Simulation summary

Crystal & Space group & Method & Formation energy per atom [eV/atom] & experiment \\
\hline
GdPdAs & P63mc, #186 & DFT-r2SCAN & -1.3 & - \\
Ta8GeTe2 & I4/mmm, #139 & DFT-PBE & -0.2 & - \\
FePdP6 & C2/m, #12 & DFT-r2SCAN & -0.4 & - \\
Ni2AsPo2 & P63/mmc, #194 & r²SCAN+rVV10 & -0.2 & - \\
Li5Zn2Al5H4 & R-3m, #166 & r²SCAN+rVV10 & -0.2 & - \\
Cs2SiH6 & Fm-3m, #225 & r²SCAN+rVV10 & -0.3 & - \\
Cs2PtI4Cl2 & I4/mmm, #139 & r²SCAN+rVV10 & -1.2 & - \\
Sr2NiIrO6 & I4/m & DFT-r2SCAN & -1.9 & - \\
LiRu2B2 & P4/mbm, #127 & DFT-PBEsol & -0.3 & - \\
LiLaSb2 & P4/nmm, #129 & r²SCAN+rVV10 & -1.1 & - \\
NaZn2ScS4 & P-3m1, #164 & DFT-r2SCAN & -1.5 & - \\
LiAl3CO3 & Cmc21, #36 & DFT-r2SCAN & -2.2 & - \\
Bi2O(SO4)2 & C2, #5 & DFT-PBE & -1.3 & - \\
bismuth bromide & R-3c, #167 & HSE06+D3 & -0.7 & BiBr3 (P21/c): formation enthalpy -264 kJ/mol \\
AuAg2In & P3m1, #156 & rVV10 & 0.0 & - \\
Nb5Bi4 & I4/m & DFT-r2SCAN & 0.0 & - \\
cesium heptafluorotungstate(VI) & R3, #146 & DFT-r2SCAN & -3.0 & - \\
barium orthothiophosphate & P-3m1, #164 & r²SCAN+rVV10 & -1.5 & - \\
BaSi2 & P6/mmm & DFT-r2SCAN & -0.4 & BaSi2 (Pnma): formation enthalpy -140 kJ/mol (powder, Knudsen effusion vapour pressures) \\
Sr3CaTiO6 & R-3c, #167 & DFT-r2SCAN & -3.2 & - \\
MoPt & Pmma & MACE-MPA-0 (machine-learned potential) & -0.3 & - \\
TeSe2 & C2, #5 & optB86b-vdW & 0.0 & - \\
NaLiGeO3 & Cc & DFT-PBE & -1.8 & - \\
Ti2RuCu & P4/mmm, #123 & SevenNet-l3i5 (machine-learned potential) & -0.5 & - \\